The first ionization energy of Sc is 6.56 eV. Tables give the first ionization energy of Ti as 6.83 eV.